{"compound": "delafossite ScCuO₂", "space_group": "No. 166", "system": "at 2.5 GPa", "method": "PBEsol", "lowest optical phonon frequency at Γ (imaginary shown as negative) [cm-1]": 132.2}
{"compound": "fluorite-type SrCl₂", "space_group": "No. 225", "system": "+3% biaxial strain in the (001) plane, other dimensions held", "method": "PBEsol", "lowest optical phonon frequency at Γ (imaginary shown as negative) [cm-1]": 121.0}
{"compound": "TiSi2C3", "space_group": "P3m1", "method": "PBEsol", "lowest optical phonon frequency at Γ (imaginary shown as negative) [cm-1]": 128.4, "isotropic average of the lattice thermal conductivity tensor at 300 K [W/(m·K)]": 118.8, "κ_L perpendicular to c at 300 K [W/(m·K)]": 149.8, "c-axis lattice thermal conductivity at 300 K [W/(m·K)]": 56.85, "average κ_L at 300 K (isotopically pure) [W/(m·K)]": 134.2}
{"compound": "tetragonal WTaCuAl₅", "space_group": "No. 123", "method": "PBEsol", "lowest optical phonon frequency at Γ (imaginary shown as negative) [cm-1]": 43.78, "phonon-limited basal-plane resistivity at 300 K [μΩ cm]": 61.44, "phonon contribution to the c-axis resistivity at 300 K [μΩ cm]": 83.32, "EPC constant λ": 0.371, "average distance an electron travels between collisions at 300 K [nm]": 4.441}
{"compound": "Al4PAs3", "space_group": "R3m", "method": "PBEsol", "lowest optical phonon frequency at Γ (imaginary shown as negative) [cm-1]": 58.88, "isotropic average of the lattice thermal conductivity tensor at 300 K [W/(m·K)]": 46.56, "κ_L perpendicular to c at 300 K [W/(m·K)]": 52.37, "average κ_L at 300 K (isotopically pure) [W/(m·K)]": 46.56}
{"compound": "trigonal CaPb₂Bi₂", "space_group": "No. 164", "method": "PET-OMAD-S (machine-learned potential)", "lowest optical phonon frequency at Γ (imaginary shown as negative) [cm-1]": 33.54}
{"compound": "L12 Ni₃Si", "system": "-1.6% uniaxial strain along [111]", "method": "PBEsol", "lowest optical phonon frequency at Γ (imaginary shown as negative) [cm-1]": 208.1}
{"compound": "CsCl-type YZn", "system": "+3% uniaxial strain along [001], other dimensions held", "method": "MACE-MPA-0 (machine-learned potential)", "lowest optical phonon frequency at Γ (imaginary shown as negative) [cm-1]": 123.5}
{"compound": "rhombohedral LiAsCl₆", "space_group": "No. 148", "method": "PBEsol", "lowest optical phonon frequency at Γ (imaginary shown as negative) [cm-1]": 77.94}
{"compound": "cubic WSi₂Ru", "space_group": "No. 225", "method": "PET-OMAD-S (machine-learned potential)", "lowest optical phonon frequency at Γ (imaginary shown as negative) [cm-1]": 146.0}
{"compound": "cubic C", "space_group": "No. 227", "system": "-0.8% uniaxial strain along [001]", "method": "PBEsol", "lowest optical phonon frequency at Γ (imaginary shown as negative) [cm-1]": 1316, "isotropic average of the lattice thermal conductivity tensor at 300 K [W/(m·K)]": 2443, "κ_L perpendicular to c at 300 K [W/(m·K)]": 2452, "c-axis lattice thermal conductivity at 300 K [W/(m·K)]": 2424, "average κ_L at 300 K (isotopically pure) [W/(m·K)]": 3348, "experiment": "unstrained C (Fd-3m): thermal conductivity 2200 W/(m K) (300 K); unstrained C (diamond, Fd-3m): thermal conductivity 19.5 W/(cm K) (polycrystal, 298 K, CVD, 0.5 mm thick, 30 um grains, steady-state heat flow), thermal conductivity 2000 W/(m K) (293 K)"}
{"compound": "cubic TiTaRu₂", "space_group": "No. 225", "system": "at 6 GPa", "method": "SevenNet-0 (machine-learned potential)", "lowest optical phonon frequency at Γ (imaginary shown as negative) [cm-1]": 84.94}
{"compound": "half-Heusler HfNiSn", "method": "r²SCAN", "lowest optical phonon frequency at Γ (imaginary shown as negative) [cm-1]": 172.3}
{"compound": "hexagonal LiAuGe", "space_group": "No. 194", "method": "PBEsol", "lowest optical phonon frequency at Γ (imaginary shown as negative) [cm-1]": 37.47, "phonon-limited basal-plane resistivity at 300 K [μΩ cm]": 21.17, "phonon contribution to the c-axis resistivity at 300 K [μΩ cm]": 18.36, "EPC constant λ": 0.741, "average distance an electron travels between collisions at 300 K [nm]": 6.649}
{"compound": "rhombohedral CaCSe₃", "space_group": "No. 167", "method": "PBEsol", "lowest optical phonon frequency at Γ (imaginary shown as negative) [cm-1]": -56.15}
{"compound": "hexagonal close-packed Re", "system": "at 6 GPa", "method": "EAM (force field)", "lowest optical phonon frequency at Γ (imaginary shown as negative) [cm-1]": 126.7}
{"compound": "rhombohedral Sb", "system": "+2% biaxial strain in the (0001) plane, other dimensions held", "method": "PBE", "lowest optical phonon frequency at Γ (imaginary shown as negative) [cm-1]": 97.17}
{"compound": "ScInAlN3", "space_group": "P3m1", "method": "PBE", "lowest optical phonon frequency at Γ (imaginary shown as negative) [cm-1]": 126.2}
{"compound": "tetragonal GaInP₂", "space_group": "No. 115", "method": "PBEsol", "lowest optical phonon frequency at Γ (imaginary shown as negative) [cm-1]": 57.56, "isotropic average of the lattice thermal conductivity tensor at 300 K [W/(m·K)]": 32.73, "κ_L perpendicular to c at 300 K [W/(m·K)]": 37.07, "c-axis lattice thermal conductivity at 300 K [W/(m·K)]": 24.04, "average κ_L at 300 K (isotopically pure) [W/(m·K)]": 33.64}
{"compound": "tetragonal Al₄P₃As", "space_group": "No. 115", "method": "GFN1-xTB (tight binding)", "lowest optical phonon frequency at Γ (imaginary shown as negative) [cm-1]": 74.78}
{"compound": "trigonal HfZrSnO₆", "space_group": "No. 156", "method": "SevenNet-0 (machine-learned potential)", "lowest optical phonon frequency at Γ (imaginary shown as negative) [cm-1]": 85.86}
{"compound": "hexagonal ZrWSi₂", "space_group": "No. 187", "method": "PET-OMat-S (machine-learned potential)", "lowest optical phonon frequency at Γ (imaginary shown as negative) [cm-1]": 137.9}
{"compound": "cubic CoCuGa₂", "space_group": "No. 225", "method": "PET-OMat-S (machine-learned potential)", "lowest optical phonon frequency at Γ (imaginary shown as negative) [cm-1]": 121.4}
{"compound": "In2AsSb", "space_group": "P-4m2", "system": "on the lattice of In2PSb", "method": "PBE", "lowest optical phonon frequency at Γ (imaginary shown as negative) [cm-1]": 36.04}
{"compound": "rhombohedral RuRh", "space_group": "No. 166", "method": "r²SCAN", "lowest optical phonon frequency at Γ (imaginary shown as negative) [cm-1]": 121.4}
{"compound": "cubic MgLi₂", "space_group": "No. 227", "system": "+2% biaxial strain in the (001) plane, other dimensions held", "method": "LDA", "lowest optical phonon frequency at Γ (imaginary shown as negative) [cm-1]": 70.56}
{"compound": "rhombohedral ScInN₂", "space_group": "No. 166", "method": "PET-MAD-S 1.6 (machine-learned potential)", "lowest optical phonon frequency at Γ (imaginary shown as negative) [cm-1]": 155.8}
{"compound": "cubic KTaO₃", "system": "-2.4% biaxial strain in the (001) plane", "method": "PBEsol", "lowest optical phonon frequency at Γ (imaginary shown as negative) [cm-1]": -148.5}
{"compound": "hexagonal CaGa₂P₂", "space_group": "No. 194", "method": "revPBE", "lowest optical phonon frequency at Γ (imaginary shown as negative) [cm-1]": 55.89}
{"compound": "Mg2Ni3N", "space_group": "R-3m", "method": "PBEsol", "lowest optical phonon frequency at Γ (imaginary shown as negative) [cm-1]": -317.6}
{"compound": "half-Heusler ZrNiGe", "method": "PBEsol", "lowest optical phonon frequency at Γ (imaginary shown as negative) [cm-1]": 218.2, "linear birefringence (e-ray index minus o-ray index)": 0.000}
{"compound": "TiMoC", "space_group": "I-4m2", "method": "r²SCAN", "lowest optical phonon frequency at Γ (imaginary shown as negative) [cm-1]": 154.3}